Simulation summary

Crystal & Symmetry & Case & Theory & Remark & Result & expt. \\
\hline
Co2 Fe1 Ga2 Ge1 & Cmmm & - & revTPSS & - & crystallographic density D$_{x}$ 7.72 g cm⁻³; density of states at the Fermi level 0.36 per eV per atom & - \\
2H-NbS2 & P63/mmc & +2.4% biaxial strain in the (0001) plane & r²SCAN+D3(BJ) & without LO-TO splitting & highest optical phonon frequency at Γ 385 1/cm & unstrained NbS2 (3-layer polytype, R3m): highest zone-centre phonon = 450 cm⁻¹ (Raman spectroscopy) \\
ordered Si$_{0.5}$Ge$_{0.5}$ & Pnnm & arsenic substituting for germanium, site fraction 1/16 & hybrid DFT (HSE06) & doubtful: it includes the strain energy of another functional's geometry & substitution energy 0.8 eV & - \\
In1 Pt2 Sb1 & P$\bar{6}$m2 & - & DFT (r2SCAN) & - & abs. cross section per particle volume (small sphere in water, 400–700 nm) 17 μm²/μm³; abs. cross section per particle volume (small sphere in water, 700–1350 nm) 6.6 μm²/μm³ & - \\
ordered Cd$_{0.6}$Mg$_{0.4}$S$_{0.8}$Se$_{0.2}$ & R3m & - & hybrid DFT (HSE06) & - & lowest optical-branch frequency at the BZ center (negative for an imaginary mode) 29.38 1/cm & - \\
ordered Ba$_{0.5}$Sr$_{0.5}$AgP & P$\bar{3}$m1 & (10$\bar{1}$2) face, top layer P, then Ag, from the bulk band edges & hybrid DFT (HSE06) & - & surface IP 3.0 eV & - \\
Ba5SiI4 & I4/m & (110) surface & DFT (r2SCAN) & - & specific surface energy 0.2 J m-2 & - \\
beta-BaCu$_{4}$S$_{3}$ & - & copper vacancy, at (0, 0.09, 0.52), Wyckoff 8f & hybrid DFT (HSE06) & The perfect crystal gains by a distortion that a defect or a carrier set off in another calculation, so it is probably unstable at 0 K, and these numbers are for the undistorted form & acceptor ionization energy (0/-1) 0.01 eV; (0/-1) level's depth below the conduction band minimum 0.87 eV & - \\